K2SnH6O6 (R-3, hexagonal axes, Z = 3, diffraction) by measurement -> unit cell volume 474.8 Å³
RbAg3Se2 (C2/m, Z = 4, diffraction) by measurement -> unit cell volume 594 Å³
ZnAl2O4 (spinel, Fd-3m, 56 atoms per cell) by measurement -> unit cell volume 524 Å³
CaSe2O5 (Pbca, Z = 8, diffraction) by measurement -> unit cell volume 958.7 Å³
SnP (I4mm, 4 atoms per cell) by measurement -> unit cell volume 87.52 Å³
NiAl2O4 (spinel, Fd-3m, Z = 8) by measurement -> unit cell volume 519.7 Å³
CuHgC4S4N4 (Pbcn, Z = 4, diffraction) by measurement -> unit cell volume 1051 Å³
AgPt3 (AuCu3 I type (L1_2), Pm-3m, Z = 1) by measurement -> unit cell volume 59.32 Å³